TlMnHfS3 (Cmcm) was studied in DFT-r2SCAN, where its abs(m_spin) on Mn (SOC) equals 3.70 Bohr magnetons and its abs(m_spin) on Hf (SOC) equals 0.18 Bohr magnetons.

The (101̄0) facet of Mg₃MnH₇ (P6₃/mmc) (terminated by Mg₂H₃ over 4 H, from the bulk band edges) was studied in DFT-HSE06, where its surface electron affinity (EA) equals 0.91 eV.

SnTe (P63mc) (temperature: 300) was studied in Boltzmann equation in r²SCAN, where its lattice thermal conductivity (κxx + κyy + κzz)/3 at 300 K (r2SCAN, BTE) equals 1.00 W m-1 K-1, its mean fractional phonon linewidth at T = 300 K from r²SCAN Boltzmann transport calculations equals 2.99 % and its proportion of κL due to wave-like phonon tunnelling at 300 K (Boltzmann equation, r2SCAN) equals 17.37 %. Measurements on SnTe (Fm-3m) find a thermal conductivity of 3.78 W/(m K) (polycrystal, 323 K, less the electrons' part, laser flash).

K₃NpCl₇ (Cm) was studied in r²SCAN+U, where its site-resolved magnetic moment (Np) equals 2.89 Bohr magnetons.

Ti₃MnFe₂N (F4̄3m) was studied in DFT-r2SCAN, where its V/N equals 12.5 Å³/atom.

Zr3Pd2Zn7 (R-3m) was studied in DFT-r2SCAN, where its Zr 4d electron count per atom (filled states) equals 3.4, its EF-referenced center of mass of the occupied Zr 4d partial DOS equals -1.68 eV, its Pd 4d electron count per atom (filled states) equals 9.4, its EF-referenced center of mass of the occupied Pd 4d partial DOS equals -3.29 eV, its Zn 3d electron count per atom (filled states) equals 10 and its EF-referenced center of mass of the occupied Zn 3d partial DOS equals -7.40 eV.

pseudolyonsite (Cu₃V₂O₈) (evaluated at temperature T = 600 K) was studied in DFT-r2SCAN, where its κ-weighted median phonon group velocity for transport along the most conductive direction equals 2.9 km s⁻¹ and its median lifetime of the phonons responsible for heat conduction along the easiest heat-flow direction equals 5.7 ps.

The (001) facet of ordered Rb₃LiCu₂Te₁.₅S₁.₅ (Amm2) was studied in DFT-r2SCAN, where its surface energy γ equals 0.13 J/m².